Computed values

With HSE, we obtain for KMgVCl6 (space group C2/c, no. 15) a sizes of the largest moments within atomic spheres (V) of 1.75 μB.
With r²SCAN, we obtain for TiNb5Rh6 (space group Immm, no. 71) a states at the Fermi level per eV per atom of its element (Ti 3d) of 0.32, a states at the Fermi level per eV per atom of its element (Nb 4d) of 0.88 and a states at the Fermi level per eV per atom of its element (Rh 4d) of 0.50.
With HSE, we obtain for N_i in amorphous La2O3 (average over sites) (remark: this method failed its lab check; a learned potential made the glass) a transition level above valence band (+1/-3) of 2.51 eV and a transition level below conduction band (+1/-3) of 2.28 eV.
Calculations on TiRh4Zn2In (space group P4/mmm, no. 123) with r²SCAN yield a states at the Fermi level of 0.21 per eV per atom.
With r²SCAN, we obtain for PdZnO2 (space group R-3m, no. 166) (shear strain of +1.8% between the [1-100] and [0001] directions) a mean distance to the nearest neighbour of 1.953 Å, a shortest distance from O to its first shell of neighbours of 1.927 Å and a longest distance from O to its first shell of neighbours of 2.045 Å.
With GW (G0W0 from r²SCAN), we obtain for scheelite-type SrMoO4 a computed band gap of 6.2 eV.
With GGA-PBEsol, we obtain for Mg4VPAs6 (space group Cm) a formation energy of -0.2 eV per atom.
Calculations on Ta3ZrVN5 (space group P3m1, no. 156) with r²SCAN+SOC yield a formation energy of -1.3 eV per atom.
Calculations on amorphous aluminum niobium oxide (Al0.61Nb0.39O1.89) with r²SCAN (remark: a learned potential made the glass) yield a static dielectric constant of 13.415.
With r²SCAN, we obtain for Zr2Co2Au (space group Immm) a lowest optical phonon at the zone centre (negative if imaginary) of 92.71 cm⁻¹.
Calculations on Ga3AlN4 (space group P3m1, no. 156) with GGA-PBEsol yield a computed smallest direct gap of 2.317 eV. Measurements on Ga3AlN4 (alloy, P63mc) find a band gap of 3.95 eV (film, 106 nm, 300 K, spectroscopic ellipsometry).
Calculations on amorphous SiO2 with a FeW metal gate with r²SCAN with HSE06 band edges (remark: a learned potential made the glass; doubtful) yield a hole barrier of 5.01 eV.